DFT results

Hf₄SnPbAs₆ [I4̄2m] by r2SCAN => cell volume per atom 20.5 Å3/atom
NiInHfS₃ [P1̄] by r2SCAN => cell volume per atom 20.6 Å3/atom
C₅H₄ClIN₄O [P2₁/c] by r²SCAN+rVV10 => cell volume per atom 12.3 Å3/atom [measured: volume = 12.78 Å³/atom (125 K, diffraction)]
Ag3Tl2BiO6 [C2/m] by r2SCAN => cell volume per atom 16.9 Å3/atom
Ti₃FeRh₂ [P4/mmm] by HSEsol => cell volume per atom 13.7 Å3/atom
Nb4Fe4Ru4Al3Ga [P-43m] by r2SCAN => cell volume per atom 13.7 Å3/atom
thiospinel CuV₂S₄ by PBEsol => cell volume per atom 16.1 Å3/atom
BaAu₂Sn₂ [I4/mmm] by SOGGA => cell volume per atom 25.3 Å3/atom [measured: BaAu2Sn2 (P4/nmm): volume = 25.76 Å³/atom (273 K, diffraction)]
cubic perovskite caesium tin chloride by r²SCAN0 => cell volume per atom 34.5 Å3/atom [measured: volume = 33.35 Å³/atom (diffraction)]
Nb₆GaSb [Pm3̄] by r2SCAN => cell volume per atom 17.9 Å3/atom
LiSi2P3 [Imm2] by SOGGA11-X => cell volume per atom 18.9 Å3/atom
CoPd2 [Immm] by SevenNet-0 (machine-learned potential) => cell volume per atom 14.2 Å3/atom